compound  symmetry  system  functional  remark  result  expt.
ordered Mg0.75Hg0.25Te  P-43m  at 6 GPa  PBEsol+D3  -  volume 30 Å³ per atom  -
Pt3Au6ZnHg2  Cmm2  -1% biaxial strain in the (100) plane  GAM  -  DOS near EF (about ±0.4 eV) 0.325 states/eV per atom; average in-plane stress (tensile positive) -0.915 GPa  -
ordered In0.5Al0.5F2  P4/mmm  -  DFT (r2SCAN)  -  In 5s orbital occupancy per atom 1.8; centroid of the occupied In 5s PDOS (E_VBM = 0) -1.18 eV; In 5p orbital occupancy per atom 0.5; centroid of the occupied In 5p PDOS (E_VBM = 0) -3.72 eV; Al 3p orbital occupancy per atom 0.5; centroid of the occupied Al 3p PDOS (E_VBM = 0) -5.76 eV  -
Au1 O8 Rb1 S2  P-1  -  DFT (r2SCAN)  -  dimensionless Fröhlich coupling strength for electrons 10.5; dimensionless Fröhlich hole–phonon coupling constant 6.70; average LO phonon energy 34 meV  -
ordered Ba0.2Sr0.6Ca0.2O  Cm  -  DFT-PBEsol  doubtful  conduction-band effective mass 0.54 mₑ  -
ordered CdSnAs0.5P1.5  C2  vacant As site (Va_As), at the allowed chemical potentials that minimize its formation energy  r2SCAN+rVV10 with HSE06 band edges  further charges may be stable  E_form at the VBM (q = 0) 1.37 eV; E_form at the VBM (q = -1) 1.97 eV  -
Co3 Cu1 O1  Pm-3m  -  PBEsol+SOC  -  DOS near EF (about ±0.2 eV) 1.276 states/eV per atom; maximum spin magnetic moment on a single atom 1.273 μB; maximum absolute m_orb over all atomic sites 0.107 μB  -
CaIr2SiGe  I4mm  -  PET-OMat-S (machine-learned potential)  without LO-TO splitting  ω_max(Γ) 393 cm^-1  -
GaAs0.125Sb0.875/In0.0625Ga0.9375As0.3125Sb0.6875 on AlAs0.125Sb0.875(110)  -  -  HSE06 with spin–orbit coupling  -  CBO (In0.0625Ga0.9375As0.3125Sb0.6875 relative to GaAs0.125Sb0.875) -0.226 eV; VBO (GaAs0.125Sb0.875 relative to In0.0625Ga0.9375As0.3125Sb0.6875) 0.043 eV; computed Eg(GaAs0.125Sb0.875) 0.412 eV; computed Eg(In0.0625Ga0.9375As0.3125Sb0.6875) 0.228 eV  -
ZnN6  C2  -  DFT-PBEsol  doubtful  conduction-band effective mass 1.41 mₑ  -
fluorite-type MgF2  Fm-3m  -  PET-OMAD-S (machine-learned potential)  -  volume 10 Å³ per atom  MgF2 (P42/mnm): volume = 10.73 Å³/atom (diffraction)
BaAuSb  P63/mmc  holes  r2SCAN with spin–orbit coupling  The undoped crystal's own electrons and holes change the coefficient by 10 μV/K or more up to 10²⁰ per cm³ at 300 K, up to 10²⁰ at 600 K and up to 10²⁰ at 900 K, and the second set's often at heavier doping and lower temperature too. Those values, of which some even have their sign reversed, hang on the overlap, and on giving electrons and holes the same relaxation time. r2SCAN can close a real gap  Seebeck coefficient at 600 K and a carrier concentration of 1e+18 cm⁻³ -7 uV/K; Seebeck coefficient at 600 K and a carrier concentration of 1e+19 cm⁻³ -2 uV/K; Seebeck coefficient at 600 K and a carrier concentration of 1e+20 cm⁻³ 21 uV/K; Seebeck coefficient at 600 K and a carrier concentration of 1e+21 cm⁻³ 38 uV/K  -
Ag5 Au1 (10-10) surface  P-62m  8.6 Å thick layer  DFT-PBEsol  -  workfunction 4.3 eV  -
Bi1 O4 Pb2 Rb1  C2  -  DFT (r2SCAN)  -  unsigned quadrupole coupling constant (QCC) of Bi 744 MHz; highest-frequency Bi NQR line 121 MHz  -
Cu1 Pb2 Se5 U1  Cmc2_1  -  r2SCAN+rVV10  -  U-projected spin moment magnitude from a calculation with spin-orbit coupling 1.26 μB  -
As1 O1 Ru1 Sm1  P4/nmm  -  DFT (r2SCAN)  -  linear strain along a (%) per 1% increase in volume 0.19; axial strain εc (%) at a volume strain of 1% 0.62  -
Cs2 F12 K1 V3  P-1  -  r2SCAN+U  -  heat of formation -3.2 eV per atom  -
N2 O3 Zr3  Cm  conduction electrons  r2SCAN with spin–orbit coupling  -  Seebeck coefficient at 600 K and a carrier concentration of 1e+18 cm⁻³ -648 uV/K; Seebeck coefficient at 600 K and a carrier concentration of 1e+19 cm⁻³ -450 uV/K; Seebeck coefficient at 600 K and a carrier concentration of 1e+20 cm⁻³ -254 uV/K; Seebeck coefficient at 600 K and a carrier concentration of 1e+21 cm⁻³ -76 uV/K  -
Br1 K1 O2 S1  Pmmn  Mn at the S position (Mn_S)  the study of a defect (r2SCAN+rVV10, along one configuration coordinate)  -  full width at half height of the defect luminescence band at 300 K 0.63 eV; Huang-Rhys factor of the defect 25.6  -
S3 V1 Y1  Pnma  -  DFT (r2SCAN)  -  elastic modulus c11 180 GPa; elastic modulus c12 63.1 GPa; elastic modulus c13 68.5 GPa; elastic modulus c22 143 GPa; elastic modulus c23 54.6 GPa; elastic modulus c33 126 GPa  -
Ga5 Ge1 Rh6  Cmmm  -  DFT (r2SCAN)  -  ε″ (interband, 3 eV) 13; ε″ (interband, 5 eV) 5.2  -
Be3 Zr1  Pmmn  -  DFT (r2SCAN)  -  magnetic moment 0.0 Bohr magnetons per atom  -
ordered ZnSe0.8S0.2  P3m1  -  DFT (r2SCAN)  -  refractive index for light polarized perpendicular to the c axis 2.466; refractive index for light polarized along the c axis 2.487  -
gahnite (ZnAl2O4)  -  (100) facet, outermost layer a half layer of Zn, subsurface 2 O  DFT (r2SCAN)  -  computed surface electronic gap 3.62 eV  -
Cu2Ga2Te3S  C2  Ga vacancy, in the growth that favours it most  r2SCAN+rVV10 with HSE06 band edges  further charges may be stable  ΔHf (EF = E_VBM + Eg/2) 1.03 eV  -
As3 La1 Zn3  Pnma  Zn-on-As antisite (Zn_As), 4c site at fractional coordinates (0.14, 0.25, 0.57), growth optimized for forming this defect  r2SCAN with HSE06 band edges  -  E_form at the VBM (q = +3) 1.66 eV; E_form at the VBM (q = +2) 1.41 eV; E_form at the VBM (q = +1) 1.28 eV; E_form at the VBM (q = 0) 1.63 eV; E_form at the VBM (q = -1) 2.14 eV; E_form at the VBM (q = -3) 3.83 eV  -
Ag1 Al3 La2  Fmmm  -  DFT (r2SCAN)  -  unscreened plasma energy of the conduction electrons 2.75 eV; unscreened plasma energy (minimum over polarisation directions) 2.54 eV; first (lowest) plasmon energy 12.41 eV; plasmonic quality factor −ε1/ε2 at 633 nm 0.01; opaque-surface solar absorptance α_sol 46 %; visible transmittance T_vis at a film thickness of 10 nm 29 %  -
Cu3 Li1 Na2 Si6  R32  -  hybrid DFT (HSE06)  -  DOS near EF (about ±0.4 eV) 0.092 states/eV per atom  -
AgCrNpO6  P-31c  -  DFT (r2SCAN)  -  spontaneous magnetization 0.21 T; spin polarization at EF 100 %  -
As8 Cl1 F47 In8  P1  -  DFT (r2SCAN)  -  magnetic moment 0.0 Bohr magnetons per atom  -
ordered Sn0.25Ge0.75Te (001) surface  Pmmm  outermost layer a half layer of GeTe, subsurface GeTe and SnTe  r2SCAN+rVV10  -  Δz of surface Ge (positive away from the slab center) -0.27 Å; Δz of surface Te (positive away from the slab center) -0.07 Å  -
Mg3 Zr1  Pm-3m  -  DFT (r2SCAN)  -  ε′(633 nm) 0.07; Im(ε) at 633 nm 14  -